Simulation summary

formula  symmetry  case  method  remark  result  measured
bismutocolumbite (bismuth orthoniobate)  -  -  r2SCAN  -  magnitude of e²qQ/h at the Nb site 22.1 MHz; maximum niobium nuclear quadrupole resonance (NQR) frequency 3.36 MHz  -
CdSnS2  Amm2, No. 38  -  rev-vdW-DF2  -  formation energy -0.5 eV/atom  -
amorphous Ge34Sn13Se53  -  -  r2SCAN with HSE06's shift  a learned potential made the glass; this method failed a lab check: Tauc gap, between like materials  calculated Tauc gap 0.954 eV  -
Ca2Ni4AgSb3  P-4m2  -  PBEsol+DMFT  -  largest screened d-shell local moment in the paramagnetic phase 0.104 μB; highest instantaneous on-site magnetic moment of the d electrons 0.955 μB; quasiparticle mass enhancement 1/Z 1.331  -
HfIrCoAl  F-43m, No. 216  -  PBEsol  -  ΘD (elastic) 343.7 K  -
ZnO (10-10)–Er interface  -  -  r2SCAN with HSE06 band edges  this method failed its lab check; 4f levels left out  p-SBH 2.29 eV  -
coesite (silicon(IV) oxide)  -  -  r2SCAN  -  B/G 1.69; compressional wave velocity 8.06 km s⁻¹; shear sound velocity 4.64 km s⁻¹; mean sound speed 5.15 km s⁻¹; Debye temperature θD 680 K; minimum lattice thermal conductivity κ_min 1.9 W/(m·K)  longitudinal speed of sound = 8.202 km/s (coesite, single crystal, 298 K, Hill average from single-crystal constants, Brillouin scattering), transverse speed of sound = 4.6 km/s (coesite, single crystal, 298 K, Hill average from single-crystal constants, Brillouin scattering), mean speed of sound = 5.042 km/s (measured elastic constants), Debye temperature = 666 K (single crystal, from elastic constants, mean sound speed from measured single-crystal elastic constants)
Mg3RhAl3Si2  P-62m, No. 189  -  r2SCAN  -  bare plasma frequency ωpl 5.27 eV; rms band velocity at the Fermi level 6.65 ×10⁵ m/s; resistivity–mean free path product (ρλ) 12.6 ×10⁻¹⁶ Ω m²; lowest plasma frequency ωp 5.17 eV; Drude plasma energy (maximum over directions) 5.46 eV; ρ × λ (best axis) 12.3 ×10⁻¹⁶ Ω m²  -
Li2BaCoO4  I-42m, No. 121  -  r2SCAN+U  -  local magnetic moment on Co 3.01 μB; local magnetic moment on O 0.37 μB  -
magnesium monoxide  Fm-3m, No. 225  defect pair of Ti on the Mg site and N on the O site  HSE06  -  Eb for EF at midgap (> 0 is attractive) 2.18 eV; Eb for EF at the CBM (> 0 is attractive) 0.22 eV; Eb for neutral pair from neutral constituents (> 0 is attractive) 3.89 eV  -
Fm-3m ScSb (100) grown on P6_3/mmc LaSeF (10-10)  -  -  r2SCAN+rVV10  this method failed a lab check: work of separation  interfacial work of separation 0.876 J m-2  -
Cs4RbCa3Br12  Im-3m, No. 229  -  r2SCAN+rVV10  -  unscreened Drude plasma energy 0.87 eV; lowest plasmon energy 0.56 eV; interband absorption onset energy 6.00 eV; above-plasmon transparency window width 5.44 eV; solar absorptance αs (opaque) 94 %; light transmittance τv of a 10 nm layer 99 %  -
ordered Hf0.5Ti0.5IrSb  Pm, No. 6  -  r2SCAN  -  linear pressure coefficient of Eg 5.8 meV/GPa; calculated band-gap deformation potential dE_g/d ln V -0.98 eV; calculated rate of change of the minimum vertical gap with the natural logarithm of volume -0.99 eV; inverse volume compressibility 170 GPa  -
Ca3Zn2Ge4  C2/m, No. 12  -  r2SCAN  -  zinc 3d occupation number per atom 10; occupied Zn 3d band center relative to the Fermi level -7.85 eV; germanium 4s occupation number per atom 1.6; occupied Ge 4s band center relative to the Fermi level -8.74 eV; germanium 4p occupation number per atom 3.7; occupied Ge 4p band center relative to the Fermi level -2.76 eV  -
sodium peroxodisulfate  P-1, No. 2  conduction-band electrons  r2SCAN with spin–orbit coupling  The electrons are so heavy that they may hop rather than move in bands, which the calculation assumes  maximum PF/τ at 300 K 5.5 ×10¹⁰ W/(m K² s); maximum PF/τ at 600 K 3.7 ×10¹⁰ W/(m K² s); maximum PF/τ at 900 K 2.6 ×10¹⁰ W/(m K² s)  -
SrCa2Br6  C2/m, No. 12  -  HSE06  -  calculated smallest valence-to-conduction band separation at the same k-point 5.66 eV; calculated Eg^SOC 5.58 eV  -
InGeNbO6  P42nm  -  r2SCAN  -  B0 219 GPa  -
strontium thioindate  Fddd, No. 70  F on the S site, 32h site at (0.0, 0.09, 0.5)  r2SCAN+rVV10 with HSE06 band edges  -  number of unpaired electrons (q = +1) 0.00; number of unpaired electrons (q = 0) 1; number of unpaired electrons (q = -1) 0.00  -
Ti4ZrS5Se5  P3m1  -  sX-LDA  -  electronic DOS in a window of about ±0.4 eV centered on the Fermi energy 0.152 states/eV per atom  -
HfAu2  P6/mmm  on the lattice of HfCu2  HISS  -  min. optical phonon freq. at Γ (imag. as negative) 18.94 1/cm  -
zinc-blende cadmium(II) selenide  -  -  a thermal average over PBEsol's bands (fitted to HSE06's, with spin-orbit coupling)  -  hole conductivity effective mass (HSE06 bands) 0.711 m₀  -
amorphous Si81Y14Al5 oxynitride with 19% N  -  -  r2SCAN+rVV10  a learned potential made the glass  average Born effective charge of Al 2.63 e; average Born effective charge of N -2.14 e; average Born effective charge of O -1.80 e; average Born effective charge of Si 3.23 e; average Born effective charge of Y 3.51 e  -
Fe3As  Pm-3m, No. 221  -  LDA  -  total magnetic moment per atom 1.8 μB/atom  -
Ba3Cu2Sb4  C2/m, No. 12  -  r2SCAN+rVV10  -  principal EFG component Vzz at the Cu site -2.22 ×10²¹ V/m²; EFG asymmetry parameter η at the Cu site 0.94; magnitude of e²qQ/h at the Cu site 11.8 MHz; maximum copper nuclear quadrupole resonance (NQR) frequency 6.72 MHz  -
HfFeRuSn  F-43m  -  r2SCAN  -  rms atomic displacement of hafnium per Cartesian direction at 0 K 0.028 Å; rms atomic displacement of iron per Cartesian direction at 0 K 0.039 Å; rms atomic displacement of ruthenium per Cartesian direction at 0 K 0.031 Å; rms atomic displacement of tin per Cartesian direction at 0 K 0.031 Å  -
Zr3SiO8  I-42m, No. 121  -  r2SCAN+rVV10  -  B0 233 GPa  -
Mn6ZnSn  Pm  at 2 GPa  r2SCAN  -  average volume per atom 15 Å³ per atom  -
LiTiIrSn  F-43m, No. 216  -  HSE06  without LO-TO splitting  highest optical phonon frequency at Γ 414 1/cm  -
Zr2MnPt  P4/mmm, No. 123  -  r2SCAN  -  density of states at the Fermi energy including spin-orbit interaction 0.71 per eV per atom; atomization energy per atom with SOC 5.44 eV/atom  -
cubic rubidium calcium trifluoride  -  -  r2SCAN  -  total magnetic moment per atom 0.0 μB/atom  -
Rb5PtAs2  P6_3/mmc, No. 194  -  r2SCAN+rVV10  -  DOS at the Fermi level 0.26 per eV per atom  -
Ba2Bi2O5  Ima2, No. 46  -  r2SCAN  -  formation energy -2.0 eV/atom  -